formula, symmetry, system, expt., functional, result
NaCl-type MgSe, -, -, "heat capacity = 47.98 J/(mol K) (rock salt, 298 K)", "r²SCAN, quasi-harmonic to first order, at constant pressure, with the electrons' part, if any", r2SCAN-calculated heat capacity Cp at 300 K 48.4 J/(mol K)
marcasite-type RuTe2, Pnnm, -, "volume = 22.66 Å³/atom (diffraction); RuTe2 (Pa-3): heat capacity = 72.42 J/(mol K) (powder, 298.15 K, adiabatic calorimetry); RuTe2 (pyrite, Pa-3): density = 9.066 g/cm³", r2SCAN, equilibrium volume at 300 K 23.31 Å³/atom; ρ(300 K) 8.46 g/cm³; static bulk modulus B0 114 GPa; bulk modulus of elasticity at 0 K 113 GPa; bulk modulus of elasticity at 300 K 111 GPa; Cp at 300 K 71.4 J/(mol K)
La2Ir7, R-3m, -, -, r2SCAN, convex hull distance ΔE_hull 20 meV atom⁻¹; cohesive energy 6.92 eV atom⁻¹; DOS at EF 0.88 per eV per atom; γ_band 18.54 mJ/(mol K²); density ρ 16.39 g/cm³; formation energy E_f calculated with spin–orbit coupling (SOC) -0.509 eV atom⁻¹
Cs3La2PaSe6, C2/m, -, -, r²SCAN+rVV10, convex hull distance ΔE_hull 15 meV atom⁻¹; cohesive energy 4.72 eV atom⁻¹; DOS at EF 0.53 per eV per atom; γ_band 15.0 mJ/(mol K²); density ρ 5.51 g/cm³; formation energy E_f calculated with spin–orbit coupling (SOC) -1.901 eV atom⁻¹
CoPt2Ni5, "Cmmm, orthorhombic", -, -, PBEsol+DMFT, Sommerfeld constant 114.40 mJ/(mol K²)
CoNi2Ga, "P4/mmm, tetragonal", "(001) in-plane biaxial strain of -3%, no out-of-plane cell relaxation", -, PBEsol+DMFT, Sommerfeld constant 41.24 mJ/(mol K²)
ScNbO4, "I41/a, tetragonal", -, -, r2SCAN, vibrational entropy at 50 K 6.6 J/(mol K); vibrational entropy at 100 K 25.8 J/(mol K); vibrational entropy at 200 K 70.8 J/(mol K); vibrational entropy at 298 K 111.0 J/(mol K); vibrational entropy at 600 K 199.2 J/(mol K); vibrational entropy at 1000 K 271.8 J/(mol K)
CaCoSi, "P4/nmm, tetragonal", -, -, r²SCAN+rVV10, convex hull distance ΔE_hull 19 meV atom⁻¹; cohesive energy 4.48 eV atom⁻¹; DOS at EF 0.48 per eV per atom; γ_band 3.36 mJ/(mol K²); density ρ 3.75 g/cm³
Ti2MoZn, P4/mmm, -, -, r2SCAN, convex hull distance ΔE_hull 31 meV atom⁻¹; cohesive energy 4.30 eV atom⁻¹; DOS at EF 0.92 per eV per atom; γ_band 8.64 mJ/(mol K²); density ρ 6.94 g/cm³
Gd3BiO3, "C2/m, monoclinic", -, -, r2SCAN, vibrational entropy at 50 K 30.1 J/(mol K); vibrational entropy at 100 K 81.2 J/(mol K); vibrational entropy at 200 K 163.1 J/(mol K); vibrational entropy at 298 K 221.2 J/(mol K); vibrational entropy at 600 K 335.3 J/(mol K); vibrational entropy at 1000 K 422.8 J/(mol K)
V3Ir5, Amm2, -, -, PBEsol+DMFT, Sommerfeld constant 18.808 mJ/(mol K²)
BaLa5Ir3, "Pnma, orthorhombic", -, -, "PET-OMat, harmonic, at constant volume, on a structure that the potential relaxed and DFT didn't", "constant-volume heat capacity CV at 298 K (MLIP, harmonic approximation) 221.4 J/(mol K)"
Mg2Pt3Si2, "R3m, rhombohedral", -, -, r2SCAN, convex hull distance ΔE_hull 165 meV atom⁻¹; cohesive energy 4.93 eV atom⁻¹; DOS at EF 0.51 per eV per atom; γ_band 8.40 mJ/(mol K²); density ρ 10.44 g/cm³; formation energy E_f calculated with spin–orbit coupling (SOC) -0.649 eV atom⁻¹
Sr2HfZrAs4, "P2/m, monoclinic", -, -, r2SCAN, convex hull distance ΔE_hull 0.0 meV atom⁻¹; cohesive energy 4.74 eV atom⁻¹; DOS at EF 0.10 per eV per atom; γ_band 1.92 mJ/(mol K²); density ρ 6.23 g/cm³; formation energy E_f calculated with spin–orbit coupling (SOC) -1.354 eV atom⁻¹
Ca2Mg3Ag2, "C2/m, monoclinic", -, -, r2SCAN, convex hull distance ΔE_hull 3 meV atom⁻¹; cohesive energy 2.38 eV atom⁻¹; DOS at EF 0.46 per eV per atom; γ_band 7.63 mJ/(mol K²); density ρ 3.54 g/cm³
NaGe2VO6, C2/c, -, -, r²SCAN+U, heat capacity Cv at 50 K 23 J/(mol K); heat capacity Cv at 100 K 74 J/(mol K); heat capacity Cv at 200 K 145 J/(mol K); heat capacity Cv at 298 K 183 J/(mol K); heat capacity Cv at 600 K 227 J/(mol K); heat capacity Cv at 1000 K 241 J/(mol K)